Simulation summary

r2SCAN meta-GGA predicts that germanium nitride(111) surface (space group #215) (remark: may be polar) has a surface energy of 1.8 J/m².

r2SCAN+rVV10 gives the Ta (110)–C-terminated WC (0001) interface a spacing of 1.44 Å.

r2SCAN meta-GGA gives Ga4Ti2Zr (space group #139) a superconducting gap of 0.087 meV, a London penetration depth of 60 nm, a coherence length of 680 nm, a Sommerfeld coefficient with phonon enhancement of 14 mJ/(K² mol of formula units), a states of both spins at Fermi level of 0.60 per eV per atom and a plasma energy of 3.9 eV.

SevenNet-0 (machine-learned potential) predicts that Bi2CaO2S2 (space group #8) has a bulk modulus of 14 GPa.

r2SCAN meta-GGA gives Ca2O6ScTa (space group #11) an electron density of states mass of 1.6 m_e, an effective density of conduction states at 300 K of 5e+19 per cm³, a distance to the next conduction band of 0.02 eV, a hole mass of 1.4 m_e, a hole density of states mass of 2.4 m_e and an effective density of valence states at 300 K of 9.1e+19 per cm³.

r2SCAN meta-GGA predicts that AlAs7Ga5In (space group #160) has a formation energy of -0.5 eV per atom.

r2SCAN meta-GGA predicts that CaIn2O6Sn (space group #146) has a highest phonon frequency of 639 cm-1, a highest longitudinal phonon frequency at gamma of 633 cm-1, a mean phonon frequency of 335 cm-1, a Debye temperature of the mean phonon frequency of 642 K, a widest phonon gap of 17 cm-1 and a zero point energy of 62.3 meV/atom.

r2SCAN meta-GGA predicts that ordered ScSb0.75As0.25 (space group #65) has a mean Bader basin volume (Sc) of 12.0 Å³, a mean Bader basin volume (Sb) of 37.5 Å³ and a mean Bader basin volume (As) of 33.0 Å³.

r2SCAN meta-GGA gives Sc6Ni5Al (space group Cmmm) an absorption of a small sphere in water (400 to 700 nm) of 17 μm²/μm³ and an absorption of a small sphere in water (700 to 1350 nm) of 11 μm²/μm³.

HSE06 hybrid DFT gives Bi2MoO6 (space group #136) a calculated band gap of 1.6 eV. Measurements on Bi2MoO6 (Pca21) find a band gap of 2.68 eV (powder, UV-visible absorption edge).

HSE06 + SOC predicts that electrons in guanidinium tribromocadmate (space group #15) has a Seebeck coefficient at 600 K (doping 1e+18 per cm³) of -484 μV/K, a Seebeck coefficient at 600 K (doping 1e+19 per cm³) of -289 μV/K and a Seebeck coefficient at 600 K (doping 1e+20 per cm³) of -118 μV/K.

r2SCAN+rVV10 with HSE06 band edges gives antisite antimony on the aluminum sublattice (Sb_Al) in ordered In0.5Al0.5Sb (space group #122) a zero phonon line (hole capture at charge 0) of 0.81 eV and a relaxation energy (hole capture at charge 0) of 0.80 eV.

r2SCAN+rVV10 predicts that Ag2In2STe3(101) surface (space group #5) has a surface energy of 0.4 J/m².

r2SCAN shifted to the HSE06 gap gives Y2Si4CN6 (space group P21/c) a refractive index at 589 nm (along b) of 2.26, a refractive index at 589 nm (nearly perpendicular to the ab plane) of 2.28 and a refractive index at 589 nm (at 7° from a) of 2.28.

DFT (PBEsol) gives Fr3HBr2 (space group P-3m1) an elastic constant C33 of 16.06 GPa, an elastic constant C44 of 9.20 GPa, a Poisson's ratio (Hill average) of 0.282, a longitudinal speed of sound in a polycrystal of 1.817 km/s, a transverse speed of sound in a polycrystal of 1.002 km/s and an elastic Debye temperature of 94.31 K.

r2SCAN meta-GGA gives Mg5Tl3 (space group Cmmm) a shear modulus of 15 GPa and a Young's modulus of 41 GPa.